Simulation summary

With PET-MAD-S 1.6 (machine-learned potential), we obtain for CsZnAlP₂ [C2/m] (remark: doubtful: the cell is unstable against strain in DFT) a GH of 14.61 GPa, an isotropic Young's modulus in the Voigt–Reuss–Hill (VRH) scheme of 38.30 GPa, a Poisson's ratio (Hill) of 0.311, a polycrystalline P-wave velocity of 3.788 km s⁻¹, a shear sound speed (polycrystalline) of 1.985 km s⁻¹ and a Debye temperature from elastic constants of 223.9 K.
Calculations on the (110) surface of HfTa3Si2 [Fmm2] (6.6 Å film) with AM05 yield a WF of 3.66 eV.
With DFT-r2SCAN, we obtain for Fe₃₂AsSe₈S₂₃ [Cm] a V/N of 20.2 A^3/atom.
With WC, we obtain for cassiterite (SnO₂) (ε_biax = +0.75% in the (100) plane) a V/N of 12.2 A^3/atom. Measurements on unstrained SnO2 (P42/mnm) find a volume of 11.92 Å³/atom (diffraction).
With DFT-r2SCAN, we obtain for LiZrPd2 [P63/mmc] a formation energy per atom of -0.60 eV atom⁻¹.
Calculations on Ag₃AsSe₄ [Pmn2₁] with a fit to the RPA's screening (on r2SCAN's bands) yield a screening wavenumber of 1.22 Å⁻¹.
With EAM (force field), we obtain for PtAg₃ [P6₃/mmc] (initial space group Cmcm) a V/N of 17.5 A^3/atom.
With DFT-r2SCAN, we obtain for CaIr(BO3)2 [R-3] (at 600 K) a phonon frequency at which cumulative κ_lat reaches 50% of the total of 80 cm^-1 and a phonon frequency at which cumulative κ_lat reaches 90% of the total of 201 cm^-1.
Calculations on Sr₅Ca₄ [I4/mmm] with DFT-r2SCAN yield a V/N of 50.3 A^3/atom.
With r2SCAN+rVV10, we obtain for TiGeTe3 [Pnma] a ⟨V_Bader⟩(Ti) of 11.1 Å^3, a ⟨V_Bader⟩(Ge) of 23.9 Å^3 and a ⟨V_Bader⟩(Te) of 36.9 Å^3.
With r2SCAN+rVV10 shifted to the HSE06 gap, we obtain for C₆H₁₀AuCl [P4₁] a n(0) of 1.77, an electronic part of the relative permittivity (εel) of 3.14, a refractive index at a wavelength of 589 nm of 1.81, a birefringence Δn at long wavelengths of 0.092, a refractive-index anisotropy at 589 nm of 0.098 and a Vd of 31.
With DFT-r2SCAN, we obtain for the Sc 2p core level of perovskite YScO₃ (reference: scandium, in space group 194) a binding energy relative to the valence band maximum of 398.06 eV, a chemical shift of the core level of -0.24 eV, a ΔBE (initial-state contribution) of -2.93 eV and a core-level shift due to final-state effects of 2.69 eV.
With DFT-PBEsol, we obtain for ScNb₃Zr₂ [P6̄2m] a minimum optical phonon frequency ω_min at the Γ point (imaginary modes negative) of -52.09 cm^-1.
Calculations on Pd2Sc2O7 [Fd-3m] (at 600 K) with DFT-r2SCAN yield a cubic force at classical thermal amplitudes (% of harmonic) of 17, a four-phonon scattering as a percentage of all scattering of heat-carrying phonons of 13 and a coherences' conductivity κC as a percentage of total lattice thermal conductivity of 14.
With DFT-HSE06, we obtain for a Si monovacancy paired with a H interstitial defect in zincblende Si₀.₅Ge₀.₅ (chemically ordered alloy) a donor level (0/+1) above Ev of 0.10 eV, a donor ionization energy (0/+1) of 1.00 eV, an acceptor ionization energy (-1/0) of 0.44 eV, an acceptor level (-1/0) below Ec of 0.65 eV, a double acceptor level (-2/-1) above Ev of 0.84 eV and a double acceptor level (-2/-1) below Ec of 0.25 eV.
Calculations on Ga₂AlP₃ [I4̄m2] (ε_biax = +0.75% in the (001) plane) with WC yield a strain-induced change in total energy of 0.948 meV per atom and an average in-plane stress (tensile positive) of 0.980 GPa.
With strained cells' levels (r2SCAN, without spin-orbit coupling), we obtain for Sr₃LaBi₃ [Cc] an electron deformation potential of 2.0 eV.
Calculations on Rb₅AgO₂Te [P4/mmm] with GAM (remark: doubtful) yield a directionally averaged hole effective mass (harmonic mean) of 2.056 m_e.
With MS2, we obtain for HfZrSi2 [Amm2] an electronic density of states near the Fermi level (within about 0.2 eV) of 0.252 states/eV per atom and an avg. Fermi velocity vF of 5.014 10⁵ m/s.
With DFT-r2SCAN, we obtain for Yb₃GeO [Pnma] a 5d-projected local density of states at the Fermi level per eV per ytterbium atom of 0.060, a 4f-projected local density of states at the Fermi level per eV per ytterbium atom of 0.40, a 4s-projected local density of states at the Fermi level per eV per germanium atom of 0.002, a 4p-projected local density of states at the Fermi level per eV per germanium atom of 0.037 and a 2p-projected local density of states at the Fermi level per eV per oxygen atom of 0.014.
Calculations on holes in HgGeSe [P3m1] with HSE06+SOC yield a maximum PF/τ at 300 K of 8.4 ×10¹⁰ W/(m K² s), a maximum PF/τ at 600 K of 21 ×10¹⁰ W/(m K² s) and a maximum PF/τ at 900 K of 32 ×10¹⁰ W/(m K² s).
Calculations on ZnTlAlSe₃Te [P1] (ε_biax = -1% in the (001) plane) with DFT-HSE06 yield a minimum optical phonon frequency ω_min at the Γ point (imaginary modes negative) of 57.62 cm^-1.
Calculations on SrCo2Fe(PO4)3 [Imma] (at 600 K) with r2SCAN+U yield a median mean free path Λ of thermal energy carriers of 15 nm, a κ-weighted median phonon speed of 3.2 km s⁻¹ and a median lifetime of heat-carrying phonons of 3.4 ps.
With r2SCAN with HSE06 band edges, we obtain for O-site F in BaAl₂Sb₂O₇ [R32] (3b (0, 0, 0.5)) a N_unpaired (q = +1) of 0.00, a N_unpaired (q = 0) of 1 and a N_unpaired (q = -1) of 0.00.